Simulation summary

* cubic Cs2KAmCl6 (cesium potassium americium chloride) in Fm-3m: r²SCAN+rVV10 other spins edge below the valence band top 1.81 eV, other spins edge above the conduction band bottom 2.56 eV
* tetragonal Ni4TiS4 (nickel titanium sulfide) in I-42m: r2SCAN magnetic moment 0.00 μB per atom
* orthorhombic Zr3PtC (zirconium platinum carbide) in Cmcm: Boltzmann equation in r²SCAN share of the lattice thermal conductivity that is tunnelling between modes at 300 K by the Boltzmann equation in r2SCAN 2.01 %, mean width of the phonons, as a share of their frequency, at 300 K by the Boltzmann equation in r2SCAN 0.89 %
* stillwellite-type SrBPO5, free holes: r²SCAN+SOC Seebeck coefficient at 600 K (doping 1e+18 per cm³) 717 μV/K, Seebeck coefficient at 600 K (doping 1e+19 per cm³) 518 μV/K, Seebeck coefficient at 600 K (doping 1e+20 per cm³) 321 μV/K, Seebeck coefficient at 600 K (doping 1e+21 per cm³) 121 μV/K
* quartz-type GeO2, F–F defect pair (F(O)–F(O)): HSE06 (remark: shallow levels aren't counted) highest stable charge 2 e, lowest stable charge -2 e
* amorphous Si49H24N15C12 at 2.322 g/cm³: r²SCAN+rVV10 (remark: a learned potential made the glass) Cahill-Pohl minimum thermal conductivity at 300 K 1.4 W/(m K), Cahill-Pohl minimum thermal conductivity at high temperature 1.8 W/(m K), longitudinal speed of sound 7.94 km/s, transverse speed of sound 4.67 km/s
* Zr3Ir2RhAl3 in P31m: PBEsol density of states within about 0.4 eV of the Fermi level 0.573 states/eV per atom
* LaCuOS in P4/nmm, F on S's site, in the growth that favours it most: r²SCAN with HSE06 band edges formation energy with Fermi level in mid gap 2.47 eV
* rhombohedral K3Mn2O8 (potassium manganese oxide) in R-3m: r2SCAN mean spins with what they induce (Mn) 0.50 μB
* hexagonal W3Te2Se4 in P-6m2, Se antisite on the W site (Se(W)), lattice site 1a (0 0 0), growth environment most favourable for its incorporation: r²SCAN+rVV10 with HSE06 band edges formation energy with Fermi level in mid gap 3.80 eV
* trigonal InGaWO6 (indium gallium tungsten oxide) in P-31c, at a temperature of 300 K: r2SCAN lattice thermal conductivity within one 100 nm grain (a) 4.3 W/(m K), lattice thermal conductivity within one 100 nm grain (b) 4.3 W/(m K), lattice thermal conductivity within one 100 nm grain (c) 3.6 W/(m K)
* monoclinic Pb3Sn3Te2Se4 in Cm: PBEsol mean distance from Te to its 6 nearest neighbours 3.123 Å, mean distance from Se to its 6 nearest neighbours 3.056 Å
* hexagonal YAg2Ga intermetallic in P63/mmc: r2SCAN mean Bader basin volume (Y) 16.0 Å³, mean Bader basin volume (Ag) 22.5 Å³, mean Bader basin volume (Ga) 20.3 Å³
* anti-PbCl2-type Rb2S: r²SCAN+rVV10 volume 34.1 Å³ per atom; vs measured: Rb2S (Fm-3m): volume = 37.31 Å³/atom (diffraction)
* monoclinic AuSiAs in C2, at a temperature of 300 K: r2SCAN median speed (heat carriers along the best direction) 1.7 km/s, median lifetime (heat carriers along the best direction) 73 ps
* hexagonal AgCuGa2O4 (silver copper gallium oxide) in P-6m2: r2SCAN static dielectric constant 10.3